Computed values

r2SCAN meta-GGA predicts that RbGe3TaO9 (P-6c2) has a static dielectric constant of 9.0. r2SCAN meta-GGA gives WC-type ZrSe (11-20) (P-6m2) (film 15.9 angstroms in thickness) a surface ionization energy of 3.44 eV. r2SCAN+U gives MoCu3La4O12 (P2_1/m) an energy above hull of 16 meV/atom and a density of 5.75 g/cm³. r2SCAN+rVV10 gives ThBiO (P4/nmm) a density of 11.37 g/cm³, an energy above competing phases of 140 meV/atom, a cohesive energy of 6.25 eV/atom and a states at Fermi level of 0.52 per eV per atom. r2SCAN meta-GGA predicts that Pb on Hf's site in amorphous Hf2Si2O5N2 (mean over sites, Fermi level at the valence band's top, against fcc Pb and hcp Hf) (remark: the same calculation in HSE06 failed its lab check in oxides; a learned potential made the glass) has a formation energy (charge +1) of 8.05 eV, a formation energy (charge 0) of 8.31 eV, a formation energy (charge -1) of 9.24 eV and a formation energy (charge -2) of 10.07 eV. r2SCAN+rVV10 gives AlHg2AgS4 (I-4) a shear modulus of 16 GPa and a Young's modulus of 44 GPa. vdW-DF3-opt1 predicts that In5N2P2As (R3m) has a density of states within about 0.2 eV of the Fermi level of 0.081 states/eV per atom. HSE06 hybrid DFT gives CdSbS2Cl (Pnma) a calculated least direct gap of 2.48 eV, a calculated band gap with spin-orbit coupling of 2.35 eV and a calculated least direct gap with spin-orbit coupling of 2.42 eV. r2SCAN meta-GGA predicts that PbO (Amm2) has a volume of 25.3 Å³/atom. Experimentally, PbO (P4/nmm) has a volume of 19.65 Å³/atom (30 K, diffraction). r2SCAN meta-GGA gives Y3RhPt2Zn2In (Amm2) a states at the Fermi level of 0.73 per eV per atom. G0W0 from r2SCAN predicts that RuReB4 (P-6m2) has a lifetime of electrons at 2 eV by G0W0 of 10.1 fs, an inelastic mean free path of electrons at 2 eV by G0W0 of 5.4 nm, an inelastic mean free path of electrons at 5 eV by G0W0 of 1.8 nm and an inelastic mean free path of holes at 2 eV by G0W0 of 5.1 nm. OFR2 predicts that 312 MAX phase Ti3GeC2 has a bulk modulus of 188 GPa. Experimentally, Ti3GeC2 (P63/mmc) has a bulk modulus of 179 GPa (anvil cell compression). strained cells' levels (r2SCAN, without spin-orbit coupling) predicts that Te2S (C2) (temperature: 600, bands: hse06, carriers: holes, doping: 19) has a holes' deformation potential of 1.9 eV. r2SCAN meta-GGA gives Sn2InMg5 (Immm) a formation energy of -0.07 eV/atom. r2SCAN+rVV10 predicts that melt-quenched amorphous hafnium lutetium oxynitride (Lu/(Hf+Lu) = 0.1, N/(N+O) = 0.5) (remark: a learned potential made the glass) has a Cahill-Pohl minimum thermal conductivity at 300 K of 0.89 W/(m K), a Cahill-Pohl minimum thermal conductivity at high temperature of 0.98 W/(m K), a longitudinal speed of sound of 4.72 km/s and a transverse speed of sound of 2.47 km/s. r2SCAN meta-GGA gives HgZnMg2Te4 (Pmm2) a volume of 32.8 Å³/atom. HSE06 with spin–orbit coupling predicts that electrons in BaAgAuSiTe4 (C2) has a highest power factor over relaxation time (300 K) of 3.8 ×10¹⁰ W/(m K² s), a highest power factor over relaxation time (600 K) of 8.8 ×10¹⁰ W/(m K² s) and a highest power factor over relaxation time (900 K) of 15 ×10¹⁰ W/(m K² s). r2SCAN meta-GGA predicts that AuSi on amorphous Al2O3 (remark: a learned potential made the glass) has a work function of the parted electrode of 4.822 eV and a unrelaxed work of separation of 1.363 J/m². r2SCAN meta-GGA predicts that Au3MgBa2Ge4 (P-4m2) has an interband ε2 (0.5 eV) of 56, an interband ε2 (0.75 eV) of 34, an interband ε2 (1 eV) of 22, an interband ε2 (1.25 eV) of 20, an interband ε2 (1.5 eV) of 16 and an interband ε2 (2 eV) of 10. r2SCAN meta-GGA gives GaInAuCa (C2/m) a states at the Fermi level per eV per atom of its element (Ca 3d) of 0.29, a states at the Fermi level per eV per atom of its element (Au 5d) of 0.061, a states at the Fermi level per eV per atom of its element (In 5s) of 0.046, a states at the Fermi level per eV per atom of its element (In 5p) of 0.25, a states at the Fermi level per eV per atom of its element (Ga 4s) of 0.045 and a states at the Fermi level per eV per atom of its element (Ga 4p) of 0.31. r2SCAN+rVV10 gives TaTl5Se6 (C2/m) a reflectance (450 nm) of 34 %, a reflectance (550 nm) of 37 %, a reflectance (633 nm) of 38 % and a reflectance (650 nm) of 38 %. r2SCAN meta-GGA gives the sulfur interstitial in Zr3Y5N8 (R-3m) (remark: with one N atom pushed out of its site) a volume that one added S atom takes up of 25.6 Å³. r2SCAN shifted to the HSE06 gap gives double perovskite TiCa2SiO6 an onset of direct absorption at 10 per μm of 4.83 eV, a direct absorption at 589 nm of 0.00 per μm and an efficiency of an ideal solar cell 0.5 μm thick by direct absorption of 0.0 %. GAM gives Ni3Co2Fe3 (1 1 0) (P4mm) (film 3.4 angstroms in thickness) a net magnetic moment of 1.85 μB/atom. r2SCAN meta-GGA predicts that a randomly mixed alloy of Ta3BGa (P4/mbm) has a mixing energy of 108.0 meV/atom, an interaction parameter of 1.080 eV per shared site, a density of 14.25 g/cm³ and a volume above Vegard's law of 0.8 %. r2SCAN+rVV10 predicts that Na4TlCl5 (Immm) has a calculated band gap of 3.49 eV. HSE06 hybrid DFT predicts that a complex of a carbon self-interstitial and a scandium-for-silicon substitution in 4H-SiC has a binding energy (positive if they attract) (Fermi level at mid-gap) of 1.10 eV, a binding energy (positive if they attract) (Fermi level at the conduction band's bottom) of 0.11 eV and a binding energy (positive if they attract) (between neutral defects) of 2.19 eV. r2SCAN meta-GGA predicts that Mg7B (Cmcm) has a volume of 20.2 Å³/atom. SevenNet-l3i5 (machine-learned potential) gives Al2Co8MoW (P3m1) (remark: without LO-TO splitting) a highest zone-center phonon frequency of 369 cm-1. HSEsol gives Al8Mo3 (C2/m) (remark: doubtful) a calculated band gap of 0.28 eV. r2SCAN meta-GGA gives Al2Au2Sm (P4/nmm) a shear modulus of 42.1 GPa, a Young's modulus of 112 GPa, a Poisson ratio of 0.33, a density of 10 g/cm³, a hydrostatic bulk modulus of 111 GPa and a universal anisotropy index of 0.25. DFT (PBEsol) gives Cu2InRh (Pmm2) a volume of 14.2 Å³/atom.